Calculations on NdZn3P3 (P63/mmc, hexagonal) with HSE (remark: 4f levels left out) yield a calculated least direct gap of 1.76 eV. With r²SCAN+rVV10, we obtain for Pnma LaYO3(100) on Fm-3m MgO(100) a work of separation of 0.89 J/m², a shortest distance across of 2.03 Å and an interface dipole of 0.11 eV. Calculations on substitutional Sb on the Si site in dehydroxylated pyrophyllite (Al2Si4O11) (P-1, triclinic) with r²SCAN+rVV10, against HSE06's band edges yield a defect's acceptor level, above the valence-band top of 3.34 eV and a defect's deepest level, from the nearer band edge of 2.78 eV. With r²SCAN, we obtain for the (001) face of La2Si3O9 (C2/m, monoclinic) (top layer a half-occupied layer of O, then 2 O and Si) an outer atoms move out from slab middle (O) of -0.33 Å. With r²SCAN+DMFT at 600 K, paramagnetic, we obtain for Bi5Ru2O12 (C2/m) a largest instantaneous local moment along one axis by DMFT of 2.12 μB and a paramagnet's gap by DMFT of 0.0 eV. With r²SCAN+rVV10, we obtain for CaSn2Bi2 (R-3m, rhombohedral) a states at the Fermi level of 0.067 per eV per atom. With r²SCAN, we obtain for Cs2PdH4F10 (P21/c, monoclinic) a volume of 15 Å³/atom. With HISS, we obtain for the (100) surface of K3OBr (P4/mbm) (7.3 Å film) (remark: doubtful: it includes the strain energy of another functional's geometry) a surface energy of 0.3 J/m2. With r²SCAN, we obtain for barium iridium trioxide (P63/mmc, hexagonal) a volume of 15 Å³/atom. In experiments on BaIrO3 (Pm-3m), the volume is 13.79 Å³/atom (diffraction). Calculations on LuIr3B2 (P6/mmm, hexagonal) with r²SCAN yield an interband ε2 (0.5 eV) of 73, an interband ε2 (0.75 eV) of 36, an interband ε2 (1 eV) of 26, an interband ε2 (1.25 eV) of 19, an interband ε2 (1.5 eV) of 17 and an interband ε2 (2 eV) of 18. With r²SCAN+rVV10, we obtain for Cd4AsTe2I (I-42m, tetragonal) an energy above hull of 15 meV/atom, a cohesive energy of 2.28 eV/atom, a density of 5.55 g/cm³ and a formation energy with spin-orbit coupling of -0.420 eV/atom. Calculations on substitutional Ga on the Ge site in caesium hexachlorogermanate (Fm-3m, cubic) (at the allowed chemical potentials that minimize its formation energy) with r²SCAN+rVV10 with HSE06 band edges yield a formation energy with Fermi level at valence band top (charge +1) of 0.78 eV, a formation energy with Fermi level at valence band top (charge 0) of 1.81 eV and a formation energy with Fermi level at valence band top (charge -1) of 3.04 eV. Calculations on chalcopyrite CuGaS2 (I-42d) (-1.2% biaxial strain in the (110) plane) with GGA-PBEsol yield a volume of 18 Å³/atom. Measurements on unstrained CuGaS2 (I-42d) find a volume of 18.72 Å³/atom (diffraction). Calculations on CdPtSn2O6 (Cmmm, orthorhombic) (+1.5% strain applied along the [001] axis) with r²SCAN+SOC yield a density of states within about 0.2 eV of the Fermi level of 0.068 states/eV per atom. Calculations on Mg3PtGa (P21/c) with r²SCAN yield a plasma frequency of 4.61 eV, a rms Fermi velocity of 6.67 ×10⁵ m/s, a resistivity times mean free path of 16.6 ×10⁻¹⁶ Ω m², a lowest plasma frequency of 4.24 eV, a highest plasma frequency of 4.96 eV and a resistivity times mean free path along best axis of 14.6 ×10⁻¹⁶ Ω m². Calculations on C15 EuPd2 with r²SCAN yield a unscreened plasma energy of free electrons of 2.67 eV, a lowest plasmon of 8.46 eV, a sunlight absorbed by an opaque piece of 44 %, a daylight through a 10 nm film of 21 % and a mean interband ε2 from 800 to 2500 nm of 30.